DFT results

1. NaBe4SbO7 [P63mc], electrons: HSE06 + spin-orbit coupling highest power factor normalised by the relaxation time at 300 K 6.8 ×10¹⁰ W/(m K² s), highest power factor normalised by the relaxation time at 600 K 20 ×10¹⁰ W/(m K² s), highest power factor normalised by the relaxation time at 900 K 32 ×10¹⁰ W/(m K² s)
2. skutterudite IrP₃ [#204], hole transport: HSE06 + spin-orbit coupling S at carrier concentration 1e+18 cm⁻³ and T = 600 K 357 μV K⁻¹, S at carrier concentration 1e+19 cm⁻³ and T = 600 K 174 μV K⁻¹, S at carrier concentration 1e+20 cm⁻³ and T = 600 K 54 μV K⁻¹
3. Cs₃Bi₂F₉ [#150]: r2SCAN E above hull 37 meV atom⁻¹, cohesive energy of the solid 3.80 eV atom⁻¹, crystallographic density Dx 4.67 g cm⁻³, formation enthalpy with spin-orbit coupling -2.681 eV atom⁻¹
4. CdVO₃ [#62], temp. 300 K: r2SCAN+U phonon thermal conductivity in the a direction inside one 100 nm grain 1.7 W/m-K, κL ∥ b (within one 100 nm grain) 4.0 W/m-K, lattice contribution to the thermal conductivity along c within one grain of size 100 nm 1.9 W/m-K
5. Sc₆NiSb₂ [#189]: r2SCAN Re(ε) at 633 nm 3.4, imaginary part of the dielectric function at 633 nm 11
6. marcasite FeS₂ [#58], under biaxial strain of +0.75% in the (001) plane: r2SCAN lowest Γ-point phonon frequency excluding acoustic modes (imaginary reported as negative) 209.6 cm^-1, lattice thermal conductivity at 300 K, averaged over x, y and z 50.43 W/m-K, average lattice thermal conductivity of the isotopically pure crystal at 300 K 54.56 W/m-K; vs measured: unstrained FeS2 (pyrite, Pa-3): thermal conductivity = 37.9 W/(m K) (273 K)
7. Ho₂Hg [#62]: r2SCAN, for the best-conducting or the mean polarisation (remark: above a zero of ε1 at 0.16 eV that is too damped to count) lowest plasmon excitation energy (polarization-averaged or polarized along the best-conducting direction) 13.20 eV
8. VCrNiPt [#47]: r2SCAN V-3d N(EF) per eV per V atom 0.76, Cr-3d N(EF) per eV per Cr atom 0.90, Ni-3d N(EF) per eV per Ni atom 0.67, Pt-5d N(EF) per eV per Pt atom 0.36
9. Tl₂SnCl₆ [#225], hole transport: r2SCAN + spin-orbit coupling S at carrier concentration 1e+18 cm⁻³ and T = 900 K 840 μV K⁻¹, S at carrier concentration 1e+19 cm⁻³ and T = 900 K 641 μV K⁻¹, S at carrier concentration 1e+20 cm⁻³ and T = 900 K 443 μV K⁻¹, S at carrier concentration 1e+21 cm⁻³ and T = 900 K 245 μV K⁻¹
10. SrO (100) [Fm3̄m]/ZnSe (100) [F4̄3m]: r2SCAN+rVV10 work of separation (WoS) 0.88 J m⁻², shortest nearest-neighbour distance across the interface 1.95 angstrom, interface dipole potential -2.64 eV
11. SrCaIr4Ge4 [Cmmm], +1% biaxial strain in the (001) plane: SCAN volume per atom 18.3 Å³ per atom
12. Mg4PdAg2In [R-3m]: r2SCAN Pd-4d N(EF) per eV per Pd atom 0.12, Ag-4d N(EF) per eV per Ag atom 0.032, In-5s N(EF) per eV per In atom 0.068, In-5p N(EF) per eV per In atom 0.52
13. NiSi [#59]: rev-vdW-DF2 lowest Γ-point phonon frequency excluding acoustic modes (imaginary reported as negative) 178.7 cm^-1
14. CsInBiSb₃ (013) surface [#62]: r2SCAN+rVV10 E_surf 0.50 J m⁻²
15. C₂H₈Br₃CuNO (001) surface [#2], Br-terminated, with H and Cu beneath, from the bulk band edges: r2SCAN+rVV10 surface IP 6.66 eV
16. CeAuCd [#189]: r2SCAN (remark: One compound that might be among its lowest competing phases, Ce6Au11Cd7 (from our own calculations, space group Cm, with 24 atoms in its primitive cell), went uncalculated, so the energy above the hull may be too low) E above hull 0.0 meV atom⁻¹
17. arsenolite (As₄O₆): r2SCAN+rVV10 CBM effective mass 1.60 m0
18. Ag₃Sn₂Ge₃P₆ [#217]: HSE06 + spin-orbit coupling Seebeck coefficient α at 300 K without doping -340 μV K⁻¹, Seebeck coefficient α at 600 K without doping -145 μV K⁻¹, Seebeck coefficient α at 900 K without doping -85 μV K⁻¹
19. La₂MgTiO₆ [#14]: PBEsol enthalpy of formation -3.36 eV atom⁻¹
20. CsRuOsO6 [Imma]: r2SCAN EFG tensor eigenvalue Vzz for Cs -2.90 ×10²¹ V/m², EFG asymmetry (Cs) 0.69, Cs quadrupolar coupling constant CQ (absolute value) 0.240 MHz, frequency of the uppermost Cs NQR line 0.049 MHz, EFG tensor eigenvalue Vzz for Ru -4.56 ×10²¹ V/m², EFG asymmetry (Ru) 0.30
21. Li2TeO3 [C2/c]: r2SCAN+rVV10 shifted to the HSE06 gap photon energy at which the direct absorption coefficient reaches 1 μm⁻¹ 4.92 eV, computed onset–gap separation (E_onset − E_gap) 0.17 eV, photon energy at which the direct absorption coefficient reaches 10 μm⁻¹ 4.93 eV, direct optical absorption coefficient α at λ = 589 nm 0.00 per μm, theoretical maximum power conversion efficiency of a 0.5 μm thick solar cell from direct absorption 0.0 %
22. Cs₂SnO₁₂H₆ [#147]: r2SCAN+rVV10 B/G 2.01, vl 3.53 km/s, transverse elastic wave velocity vt 1.93 km/s, average sound velocity 2.15 km/s, characteristic Debye temperature Θ 282 K, amorphous limit of the lattice thermal conductivity 0.80 W/m-K
23. olivine-type Mg₂GeSe₄: r2SCAN0 enthalpy of formation -1.06 eV atom⁻¹
24. PdCr₆S₈ [#148]: r2SCAN B/G 1.85, vl 4.65 km/s, transverse elastic wave velocity vt 2.61 km/s, average sound velocity 2.90 km/s, characteristic Debye temperature Θ 330 K, amorphous limit of the lattice thermal conductivity 0.80 W/m-K
25. BaCaZnTe₃ [#63], electron carriers: r2SCAN + spin-orbit coupling highest power factor normalised by the relaxation time at 300 K 4.2 ×10¹⁰ W/(m K² s), highest power factor normalised by the relaxation time at 600 K 12 ×10¹⁰ W/(m K² s), highest power factor normalised by the relaxation time at 900 K 23 ×10¹⁰ W/(m K² s)
26. Mg₂Pd₃Au [#65], face: (1 3 1): r2SCAN+rVV10 surface energy γ of the (131) face with its energetically favored termination 1.48 J m⁻², (131) work function for the energetically most favorable termination 4.49 eV
27. NiCu₂Al [#216]: HSE06 stiffness matrix element C44 109.1 GPa, isotropic Poisson ratio (VRH) 0.374
28. Na3SiS3 [P21/c]: HSE06 computed smallest direct band-gap energy Eg,dir 4.08 eV, computed Eg^SOC 3.95 eV
29. PtF₄ [#19]: r2SCAN E above hull 49 meV atom⁻¹, cohesive energy of the solid 3.23 eV atom⁻¹, crystallographic density Dx 7.20 g cm⁻³, formation enthalpy with spin-orbit coupling -1.422 eV atom⁻¹; vs measured: PtF4 (Fdd2): density = 7.08 g/cm³, formation enthalpy = -681.2 kJ/mol (at 298 K, by solution calorimetry)
30. TaC (100) [Fm3̄m]/Sb₂Te₃ (0001) [R3̄m]: r2SCAN+rVV10 (remark: this method failed a lab check: work of separation) work of separation (WoS) 0.651 J m⁻²
31. BaMgTe2O7 [Ama2], Te vacancy: HSE06 transition level (+3/+1) above Ev 0.53 eV, transition level (+3/+1) below Ec 3.28 eV, donor level (+1/0) above Ev 1.62 eV, donor level (+1/0) below Ec 2.19 eV
32. rhombohedral SrUO₄: r2SCAN first moment of the normalized strontium partial phonon density of states 154 cm^-1, first moment of the normalized uranium partial phonon density of states 153 cm^-1, first moment of the normalized oxygen partial phonon density of states 405 cm^-1